Compound  Symmetry  Method  Calculated lowest direct bandgap including spin-orbit interaction [eV]  measured
Cs2TlPaBr8  P2/m  r2SCAN+rVV10  0.64  -
Tl2TeS3  Pnma  r2SCAN+rVV10  1.39  smallest direct gap 1.61 eV (UV/Vis/NIR absorption)
Cs3KI4  Cmmm  r2SCAN+rVV10  4.07  -
BaLaCuTeSe2  Cmcm  r2SCAN+rVV10  1.27  -
Ba4PbF10  I4/mmm  DFT-r2SCAN  5.29  -
cadmium stannate  Pbam  DFT-r2SCAN  1.15  -